First-principles data

PET-OMat-S (machine-learned potential) gives AgNi3AuSn (R3m) a volume of 15.3 Å³ per atom.
DFT-LDA gives tetragonal BGaP$_{2}$ (#115) (ε_[100] = +1.6%, uniaxial) a volume of 15.5 Å³ per atom.
r2SCAN meta-GGA predicts that orthorhombic B$_{2}$CeOs$_{2}$ (#70) has a volume of 14.9 Å³ per atom.
r2SCAN meta-GGA gives trigonal Bi$_{2}$MgRh (#164) a volume of 24.0 Å³ per atom.
DFT (PBEsol) predicts that monoclinic Co$_{4}$Fe$_{6}$NiPd (#12) has a volume of 11.4 Å³ per atom.
rVV10 predicts that C15Bi2O15W3 (P-1) (at 1.5 GPa) has a volume of 15.6 Å³ per atom. Measurements on C15Bi2O15W3 (P-1) at ambient pressure find a volume of 17.61 Å³/atom (diffraction).
r2SCAN meta-GGA gives orthorhombic CsGe$_{4}$Si$_{2}$Te$_{6}$Ti$_{6}$ (#69) a volume of 26.4 Å³ per atom.
r2SCAN+rVV10 predicts that monoclinic C$_{4}$H$_{6}$N$_{4}$O (#14) has a volume of 9.2 Å³ per atom. In experiments on it, the volume is 8.48 Å³/atom (173 K, diffraction).
DFT (PBEsol) gives orthorhombic Cu$_{2}$Se$_{4}$SiZn (#31) (ε$_{biax}$ = -1% in the (010) plane) a volume of 20.6 Å³ per atom.
GAM gives trigonal Hg$_{7}$MgSSe$_{7}$ (#156) a volume of 31.6 Å³ per atom.
HSE06 hybrid DFT gives tetragonal CoNiSi$_{2}$Zr (#119) a volume of 13.7 Å³ per atom.
r2SCAN+rVV10 gives orthorhombic Ba$_{2}$CdF$_{6}$ (#71) a volume of 17.1 Å³ per atom.
r2SCAN meta-GGA gives Sr2Ca4Te3Se3 (C2/m) a volume of 31.0 Å³ per atom.
DFT-LDA predicts that rhombohedral As$_{2}$In$_{4}$PSb (#160) has a volume of 28.1 Å³ per atom.
SevenNet-0 (machine-learned potential) predicts that orthorhombic BrCsF$_{2}$ (#58) (ε$_{biax}$ = +1.5% in the (010) plane) (remark: doubtful: it relaxed to a cell whose proportions differ from the given one's by over 8%) has a volume of 29.7 Å³ per atom.
HISS gives cubic Ba$_{2}$IrO$_{6}$ (#225) (ε$_{biax}$ = +4.5% in the (110) plane) a volume of 15.8 Å³ per atom.
PET-MAD-S 1.6 (machine-learned potential) predicts that δ-HfN has a volume of 11.6 Å³ per atom. As measured, HfN (Fm-3m) has a volume of 11.53 Å³/atom (diffraction).
r2SCAN+rVV10 predicts that rhombohedral Bi$_{2}$CdTe$_{4}$ (#166) has a volume of 32.9 Å³ per atom.
BLYP gives tetragonal Mg$_{3}$N$_{4}$SiSr (#88) a volume of 13.0 Å³ per atom. Measurements on Mg3N4SiSr (I41/a) find a volume of 12.40 Å³/atom (293 K, diffraction).
r2SCAN meta-GGA gives tetragonal Au$_{2}$SbSc (#123) a volume of 19.9 Å³ per atom.
r2SCAN+U predicts that triclinic Br$_{9}$Cs$_{3}$KPu$_{2}$ (#2) has a volume of 42.1 Å³ per atom.
r2SCAN meta-GGA gives rhombohedral Ba$_{4}$Pd$_{3}$ (#166) a volume of 33.2 Å³ per atom.
r2SCAN meta-GGA predicts that orthorhombic AcN$_{6}$P$_{3}$ (#72) has a volume of 14.5 Å³ per atom.
r2SCAN+rVV10 predicts that C12H14Br2N2O4Zn (P-1) has a volume of 10.7 Å³ per atom.
r2SCAN meta-GGA predicts that orthorhombic Ga$_{7}$La$_{3}$Ru$_{2}$ (#65) has a volume of 21.7 Å³ per atom.
r2SCAN+rVV10 gives orthorhombic InTe$_{6}$Y$_{3}$ (#36) a volume of 33.0 Å³ per atom.
r2SCAN meta-GGA gives tetragonal Hf$_{3}$Si$_{2}$ (#127) (ε$_{biax}$ = +0.5% in the (001) plane) a volume of 18.0 Å³ per atom.
HISS gives rhombohedral Cd$_{2}$Hg$_{3}$Te$_{5}$ (#160) (ε$_{biax}$ = -2% in the (0001) plane) a volume of 33.8 Å³ per atom.
revTPSS gives C40 Si$_{2}$V (#181) a volume of 12.4 Å³ per atom. Experiment gives Si2V (P6422) a volume of 12.82 Å³/atom (diffraction).
r2SCAN meta-GGA predicts that orthorhombic HgPbSeTe (#25) has a volume of 37.8 Å³ per atom.
HSE06+D3 gives triclinic C$_{18}$H$_{10}$Cl$_{2}$O$_{2}$S$_{2}$ (#2) (ε_[100] = -0.75%, uniaxial) a volume of 11.4 Å³ per atom. Experimentally, unstrained C18H10Cl2O2S2 (P-1) has a volume of 11.20 Å³/atom (130 K, diffraction).
r2SCAN+rVV10 gives rock-salt ClLi (#225) a volume of 16.4 Å³ per atom. Experimentally, it has a volume of 17.00 Å³/atom (diffraction).